Ca2SiF8 [C2/m], at 600 K by r2SCAN → lattice thermal conductivity κL in the a direction 2.0 W/(m K), κL along b 1.8 W/(m K), κph ∥ c 2.6 W/(m K)
Ga₃AlAsP₃ [Pmm2] by HISS+SOC → atomic volume 20.6 Å^3/atom
rhombohedral perovskite praseodymium aluminate, for T = 600 K by r2SCAN → lattice thermal conductivity κL in the a direction 4.2 W/(m K), κL along b 4.2 W/(m K), κph ∥ c 5.6 W/(m K)
FeCo4Pt [F-43m] by HSE06 → calculated bandgap energy 0.00 eV
BaFe(BO₃)₂ [P1̄] by r²SCAN+U → 5p orbital population per Ba atom (occupied states) 5.9, normalized first moment of the occupied Ba 5p projected density of states about the VBM -10.35 eV, 3d orbital population per Fe atom (occupied states) 5.6, normalized first moment of the occupied Fe 3d projected density of states about the VBM -5.78 eV, 2p orbital population per B atom (occupied states) 1.0, normalized first moment of the occupied B 2p projected density of states about the VBM -4.40 eV
Mg₂ZnN₂ [C2/m] by PBEsol → bulk modulus B 93 GPa
CuNi(SO₄)₂ [P2₁/c] by r²SCAN+U shifted to the HSE06 gap → n(589 nm) for E ⊥ bc 1.71, refractive index nb at 589 nm 1.75, index of refraction along c at a wavelength of 589 nm 1.81
C54 titanium disilicide, -1.2% [001] uniaxial strain by r2SCAN → cell parameter a 4.793 Å, lattice constant b 8.224 Å, c-axis lattice parameter 8.430 Å, density ρ 4.159 g/cm³, average nearest-neighbor distance ⟨dNN⟩ 2.512 Å, shortest Ti–X distance (X in the first shell) 2.528 Å; vs experimental value: TiSi2 (Fddd): a = 4.8, b = 8.268, c = 8.552 Å (diffraction, on the paper's own axes); unstrained TiSi2 (orthorhombic, Fddd): density = 4150 kg/m³, or 4.15 g/cm³
Ca₃Ti₃Cu₄ [Imma] by r2SCAN → formation energy from the elements -0.09 eV per atom
Sr₃BiN [Pm3̄m], hole transport by r²SCAN + spin-orbit coupling (remark: The undoped crystal's own electrons and holes change the coefficient by 10 μV/K or more up to 10¹⁸ per cm³ at 600 K and up to 10¹⁹ at 900 K, and the second set's often at heavier doping and lower temperature too. Those values hang on the gap, and on giving electrons and holes the same relaxation time. r2SCAN usually makes a gap too narrow. HSE06 gives these bands a gap of 0.58 eV) → Seebeck coefficient (1e+18 cm⁻³ doping, 300 K) 327 μV K⁻¹, Seebeck coefficient (1e+19 cm⁻³ doping, 300 K) 150 μV K⁻¹, Seebeck coefficient (1e+20 cm⁻³ doping, 300 K) 49 μV K⁻¹
La₃As₂Se [Immm] by PBEsol → min. optical phonon freq. at Γ (imag. as negative) 85.35 cm-1
SrMg₂Zn₃ [P6/mmm] by r2SCAN → bulk modulus B 45 GPa